CrTiSiN [R3m], (11-20) surface, 5.8 Å film by DFT-PBEsol -> surface energy 2.02 J/m²
La2GaAlO6 [R-3] by DFT-r2SCAN (remark: without LO-TO splitting) -> highest zone-center phonon 743 cm⁻¹
hexagonal Y3Ir9Sn3Si2 (yttrium iridium tin silicide) [P-62m] by DFT-r2SCAN -> colour CIELAB (L*) 78, colour CIELAB (a*) 1, colour CIELAB (b*) 6, colour CIELAB (C*) 6
trigonal Te (tellurium) [P3121] by DFT-r2SCAN (remark: without LO-TO splitting) -> highest zone-center phonon 144 cm⁻¹; vs lab value: highest zone-centre phonon = 140 cm⁻¹ (trigonal, 300 K, Raman scattering)
4H-SiC [P63mc], vacancy of C next to a vacancy of C by DFT-HSE06 (remark: shallow levels aren't counted) -> highest stable charge 4 e, lowest stable charge -2 e
zinc-blende aluminium antimonide by r2SCAN0 -> bulk modulus 60 GPa; vs lab value: bulk modulus = 56 GPa
cubic Mg4Se3S [P-43m] by GAM -> Poisson's ratio (Hill average) 0.308, longitudinal speed of sound in a polycrystal 4.940 km/s, transverse speed of sound in a polycrystal 2.602 km/s, elastic Debye temperature 291.4 K
MgAlB14 [Imma] by DFT-r2SCAN (remark: metallic, and in good metals electrons carry most of the heat) -> bulk over shear modulus 1.04, longitudinal sound speed 13.2 km/s, transverse sound speed 8.56 km/s, mean sound speed 9.39 km/s, Debye temperature 1415 K, minimum lattice thermal conductivity 4.3 W/(m K)
tetragonal K2MnSnTe4 (potassium manganese tin telluride) [I-42m] by r2SCAN+rVV10 -> electron mass (in the ab plane) 0.42 m_e, electron mass (along c) 0.47 m_e
rhombohedral GaGeS [R-3m], T = 600 K by r2SCAN+rVV10 -> frequency below which heat is carried (50%) 67 cm-1, frequency below which heat is carried (90%) 122 cm-1
monoclinic Cs2Al2P2S [C2/m], neutral P on the S site (PS), periodic cell with 35 atoms by DFT-HSE06 -> mean outward shift of the defect site's first shell of neighbours 0.045 Å, largest shift of a host atom 0.154 Å
Cmce BaB2Se6(001) on R-3m Ca2PI(10-11) by r2SCAN+rVV10 -> work of separation 0.246 J/m², shortest distance across 3.06 Å, interface dipole -0.153 eV
Sn3TeSe6 [P21/m] by r2SCAN+rVV10 -> states at Fermi level with spin-orbit coupling 0.013 per eV per atom
cubic SrVO3, (110) slab by DFT-r2SCAN -> surface energy 1.31 J/m²
cubic Fr2TlRhF6 (francium thallium rhodium fluoride) [Fm-3m] by DFT-r2SCAN -> field gradient Vzz (Fr) 0.00 ×10²¹ V/m², field gradient Vzz (Tl) 0.00 ×10²¹ V/m², field gradient Vzz (Rh) 0.00 ×10²¹ V/m², field gradient Vzz (F) 14.5 ×10²¹ V/m², field gradient's asymmetry (F) 0.00
cubic ScCu4In intermetallic [F-43m] by DFT-r2SCAN -> mean Bader charge (Sc) 1.57 e, mean Bader charge (Cu) -0.38 e, mean Bader charge (In) -0.07 e